DFT results

Compound; Symmetry; Case; experiment; Theory; Result
D022 NbNi3; -; -; -; PBEsol; entropy at 298.15 K 114.96 J/(mol K)
T′-samarium cuprate (Sm2CuO4); -; -; heat capacity = 152 J/(mol K) (298 K, low-temperature calorimetry of Holubar et al.); PBEsol, harmonic, at constant volume; harmonic heat capacity at 298 K by PBEsol 144.9 J/(mol K)
GeSi3; P3m1; -; -; PBEsol; "lowest optical phonon at the zone centre (negative if imaginary) 82.73 cm⁻¹; mean linear thermal expansion coefficient at 300 K 2.900 10⁻⁶/K; thermal expansion coefficient across the c axis at 300 K 2.743 10⁻⁶/K; thermal expansion coefficient along the c axis at 300 K 3.213 10⁻⁶/K; mean Grüneisen parameter at 300 K 0.455; heat capacity at constant pressure at 300 K 83.24 J/(mol K)"
calcium zinc nitride (CaZn2N2); P-3m1; temperature: 300; -; self-consistent phonons (a learned potential corrected by r2SCAN, on DFT's structure as the potential relaxed it when warm); "vibrational entropy at 300 K by SCPH in a potential corrected to r2SCAN 112.0 J/(mol K); temperature from which it is stable by SCPH in a potential corrected to r2SCAN 0.0 K"
LiNiAl2; Fm-3m; element: Li; -; PBEsol, harmonic; "ratio of the lowest phonon gap's upper edge to its lower (1 if there is no gap) by PBEsol 1.5; zero-point energy by PBEsol 53.6 meV per atom; vibrational entropy at 298 K by PBEsol 85.6 J/(mol K); mean frequency of Li's vibrations by PBEsol 447 cm⁻¹; mean force constant of Li by PBEsol 86 N/m; root-mean-square displacement of Li along one axis at 0 K by PBEsol 0.0778 Å"
TiNb2Ge2; Pmc21; element: Ge; -; a learned potential, harmonic, at constant volume, on a structure that the potential relaxed and DFT didn't; harmonic heat capacity at 298 K by a learned potential 114.5 J/(mol K)
LiSbTe2; R-3m; -; -; PET-OMAD-S (machine-learned potential); "lowest optical phonon at the zone centre (negative if imaginary) 51.87 cm⁻¹; mean linear thermal expansion coefficient at 300 K 32.81 10⁻⁶/K; thermal expansion coefficient across the c axis at 300 K 37.46 10⁻⁶/K; thermal expansion coefficient along the c axis at 300 K 23.51 10⁻⁶/K; mean Grüneisen parameter at 300 K 1.998; heat capacity at constant pressure at 300 K 102.36 J/(mol K)"
AlSiTe3; P-31m; temperature: 300; -; self-consistent phonons (a learned potential corrected by r2SCAN+rVV10, on DFT's structure as the potential relaxed it when warm); "vibrational entropy at 300 K by SCPH in a potential corrected to r2SCAN 181.0 J/(mol K); temperature from which it is stable by SCPH in a potential corrected to r2SCAN 0.0 K"
α-magnesium metal (Mg); -; -; linear thermal expansion coefficient = 26 10⁻⁶/K (hexagonal), Grüneisen parameter = 1.5, heat capacity = 24.89 J/(mol K) (hcp, 298.15 K), standard entropy = 32.7 J/(mol K) (hcp, 298 K); PBEsol; "mean linear thermal expansion coefficient at 300 K 23.02 10⁻⁶/K; mean Grüneisen parameter at 300 K 1.491; heat capacity at constant pressure at 300 K 24.50 J/(mol K); entropy at 298.15 K 31.64 J/(mol K)"
Hf2IrCuSn2 intermetallic; I-42d; element: Sn; -; r2SCAN, harmonic; "ratio of the lowest phonon gap's upper edge to its lower (1 if there is no gap) by r2SCAN 1; zero-point energy by r2SCAN 26.9 meV per atom; vibrational entropy at 298 K by r2SCAN 215.4 J/(mol K); mean frequency of Sn's vibrations by r2SCAN 148 cm⁻¹; mean force constant of Sn by r2SCAN 164 N/m; root-mean-square displacement of Sn along one axis at 0 K by r2SCAN 0.0328 Å"
ruthenium ditelluride (RuTe2); Pa-3; -; heat capacity = 72.42 J/(mol K) (powder, 298.15 K, adiabatic calorimetry), standard entropy = 94.95 J/(mol K) (powder, 298.15 K, adiabatic calorimetry); PET-OMAD-S (machine-learned potential); "lowest optical phonon at the zone centre (negative if imaginary) 90.94 cm⁻¹; mean linear thermal expansion coefficient at 300 K 7.421 10⁻⁶/K; mean Grüneisen parameter at 300 K 1.393; heat capacity at constant pressure at 300 K 71.55 J/(mol K); entropy at 298.15 K 99.66 J/(mol K)"
sodium copper telluride (NaCuTe); Pnma; temperature: 600; -; PET-OMAD, anharmonic (SCPH), on a structure that the potential relaxed and DFT didn't; "vibrational entropy at 600 K by SCPH in a learned potential 175.2 J/(mol K); temperature from which it is stable by SCPH in a learned potential 0.0 K"
Cs2NbO3F; Cm; temperature: 300; -; self-consistent phonons (a learned potential corrected by r2SCAN+rVV10, on DFT's structure as the potential relaxed it when warm); "vibrational free energy at 300 K by SCPH in a potential corrected to r2SCAN 5.7 meV per atom; vibrational entropy at 300 K by SCPH in a potential corrected to r2SCAN 194.6 J/(mol K); temperature from which it is stable by SCPH in a potential corrected to r2SCAN 0.0 K; anharmonicity σ, without zero-point motion, at 300 K by SCPH in a potential corrected to r2SCAN 0.21"
erbium osmium silicide (Er3OsSi2); P6_3/mcm; -; -; PBEsol, harmonic; "ratio of the lowest phonon gap's upper edge to its lower (1 if there is no gap) by PBEsol 1; zero-point energy by PBEsol 29.7 meV per atom; vibrational entropy at 298 K by PBEsol 214.8 J/(mol K); harmonic heat capacity at 298 K by PBEsol 141.0 J/(mol K)"
alpha-titanium (Ti); P6_3/mmc; -; linear thermal expansion coefficient = 8.6 10⁻⁶/K (polycrystal, 298 K, CRC Handbook value), Grüneisen parameter = 1.18 (at normal volume (V/V0 = 1)), heat capacity = 25 J/(mol K) (hcp, 300 K), standard entropy = 30.63 J/(mol K) (298.15 K); PBEsol; "lowest optical phonon at the zone centre (negative if imaginary) 126.9 cm⁻¹; mean linear thermal expansion coefficient at 300 K 7.415 10⁻⁶/K; mean Grüneisen parameter at 300 K 1.102; heat capacity at constant pressure at 300 K 24.30 J/(mol K); entropy at 298.15 K 31.72 J/(mol K)"
sodium tetrafluoroaurate (NaAuF4); I4/mcm; element: Na; -; a learned potential, harmonic, on a structure that the potential relaxed and DFT didn't; "ratio of the lowest phonon gap's upper edge to its lower (1 if there is no gap) by a learned potential 1.91; zero-point energy by a learned potential 49.7 meV per atom; vibrational entropy at 298 K by a learned potential 164.4 J/(mol K); mean frequency of Na's vibrations by a learned potential 164 cm⁻¹; root-mean-square displacement of Na along one axis at 298 K by a learned potential 0.130 Å"
delafossite copper gallium oxide (CuGaO2); R-3m; at 5 GPa; CuGaO2 (R-3m) at ambient pressure: standard entropy = 83.3 J/(mol K) (298 K); PET-OMAD-S (machine-learned potential); entropy at 298.15 K 83.24 J/(mol K)
strontium silver phosphide (SrAgP); P6_3/mmc; -; -; PET-OMAD-S (machine-learned potential); "lowest optical phonon at the zone centre (negative if imaginary) 78.14 cm⁻¹; mean linear thermal expansion coefficient at 300 K 18.40 10⁻⁶/K; thermal expansion coefficient across the c axis at 300 K 11.43 10⁻⁶/K; thermal expansion coefficient along the c axis at 300 K 32.34 10⁻⁶/K; mean Grüneisen parameter at 300 K 1.786; heat capacity at constant pressure at 300 K 73.35 J/(mol K)"
hexagonal delafossite ScCuO2; -; -; -; PBEsol; entropy at 298.15 K 90.48 J/(mol K)
yttrium magnesium boride (Y2MgB6); R-3m; -; -; PET-OMAD-S (machine-learned potential); "mean linear thermal expansion coefficient at 300 K 7.507 10⁻⁶/K; mean Grüneisen parameter at 300 K 1.293; heat capacity at constant pressure at 300 K 158.85 J/(mol K); entropy at 298.15 K 128.52 J/(mol K)"
Sc4Ir7Si6; Im-3m; -; -; PET-MAD, by thermodynamic integration; "melting point by a universal potential 2038 K; heat of fusion by a universal potential 624 kJ/mol; change of volume on melting by a universal potential 8.0 %"
zinc-blende BP; F-43m; at 20 GPa; "BP (F-43m) at ambient pressure: heat capacity = 29.6 J/(mol K) (300 K); BP (zincblende, F-43m) at ambient pressure: linear thermal expansion coefficient = 3.65 10⁻⁶/K, standard entropy = 26.8 J/(mol K) (298.15 K)"; PET-OMAD-S (machine-learned potential); "mean linear thermal expansion coefficient at 300 K 1.729 10⁻⁶/K; mean Grüneisen parameter at 300 K 0.562; heat capacity at constant pressure at 300 K 27.58 J/(mol K); entropy at 298.15 K 19.758 J/(mol K)"
barium magnesium antimonide (BaMg2Sb2); P-3m1; element: Sb; -; r2SCAN+rVV10, harmonic, at constant volume; harmonic heat capacity at 298 K by r2SCAN 119.0 J/(mol K)
zirconium niobium boride (ZrNb2B6); R-3m; -; -; PBEsol; "mean linear thermal expansion coefficient at 300 K 5.232 10⁻⁶/K; mean Grüneisen parameter at 300 K 1.554; heat capacity at constant pressure at 300 K 146.61 J/(mol K); entropy at 298.15 K 111.15 J/(mol K)"